Computed values

crystal; symmetry; system; functional; remark; result; measured
orthorhombic Ag2MnGeS4; Pna21; -; r2SCAN meta-GGA; -; net magnetic moment μ 0.00 Bohr magnetons per atom; -
Bi2Se2S; Pnma; Sn on Bi's site, site 4c at 0.01 0.25 0.17, in the growth that favours it most; r2SCAN+rVV10 with HSE06 band edges; further charges may be stable; formation energy for EF in the middle of the band gap 0.58 eV; -
monoclinic zirconia; -; N–Sc complex (N_{O}–Sc_{Zr}); r2SCAN meta-GGA; "N_O–Sc_Zr(+4) may not be converged; the host may rearrange around N_O–Sc_Zr(+3)"; charge-state transition level (4+/3+) referenced to the VBM 0.21 eV; -
cubic FeSn3Se; Pm-3m; -; r2SCAN meta-GGA; -; "formation energy relative to the convex hull 220 meV per atom; atomization energy per atom 3.36 eV per atom; crystal density 6.99 g/cm³; energy of formation including the spin-orbit interaction 0.041 eV per atom"; -
tetragonal TbSF; P4/nmm; electrons; HSE06 hybrid DFT; -; "Seebeck coefficient (1e+18 cm⁻³ doping, 300 K) -379 μV/K; Seebeck coefficient (1e+19 cm⁻³ doping, 300 K) -191 μV/K; Seebeck coefficient (1e+20 cm⁻³ doping, 300 K) -57 μV/K"; -
monoclinic lithium nickel silicate (Li2NiSiO4); Pc; -; r2SCAN+U; -; "formation energy relative to the convex hull 45 meV per atom; crystal density 3.36 g/cm³"; -
hexagonal Y3Al4Si2; P-62m; -; r2SCAN meta-GGA; -; "perceptual lightness L* 80; CIELAB red-green coordinate a* 1; b* -1; CIELAB chroma C* 2"; -
NZP-type KZr2(AsO4)3; -; -; r2SCAN meta-GGA; -; "average phonon frequency of the K atoms 103 cm^-1; average phonon frequency of the Zr atoms 231 cm^-1; average phonon frequency of the As atoms 344 cm^-1; average phonon frequency of the O atoms 444 cm^-1"; -
Sr2Fe2OSe2F2; I4/mmm; spins ferromagnetic; DFT (PBEsol); -; "near-Fermi-level density of states (DOS, window half-width ≈ 0.2 eV) 0.480 states/eV per atom; spin polarization around the Fermi energy -34.54 %; largest local magnetic moment (spin contribution) 3.263 μB"; -
LuCuO3; Pnma; at 600 K; r2SCAN meta-GGA; -; "κph ∥ a 2.5 W/mK; κL,b 5.3 W/mK; lattice thermal conductivity κl in the c direction 3.2 W/mK"; -
R-3m Sb(0001) on P63/mcm Mn5Ge3(0001); -; -; r2SCAN+rVV10; -; "work of separation 1.28 J/m²; minimum atom–atom distance between film and substrate 2.76 Å; contact potential Vc 0.30 eV"; -
rhombohedral Au3SbS3; R3c; -; r2SCAN meta-GGA; -; "Au RMS displacement per axis at 298 K 0.140 Å; Sb RMS displacement per axis at 298 K 0.125 Å; S RMS displacement per axis at 298 K 0.127 Å"; -
orthorhombic perovskite silver niobate; Pbcm; r2SCAN-optimized structure; r2SCAN with independent particles and HSE06's gap, where absorption reaches 1 per μm; -; calculated optical bandgap (Eg^opt) 3.25 eV; band gap 2.8 eV (polycrystal, UV-vis absorption)
tetragonal Y2PdSi2; P4/mbm; -; r2SCAN meta-GGA; -; volume 19.6 Å³/atom; -
monoclinic In2GaAsPSb; Cm; -; HISS; -; effective mass of electrons 0.06 m_0; -
hexagonal RbCd(CO3)F(0001) surface; P-6m2; outermost layer RbF, subsurface CdCO3, from the bulk band edges; r2SCAN meta-GGA; -; surface ionization potential (IP) 4.25 eV; -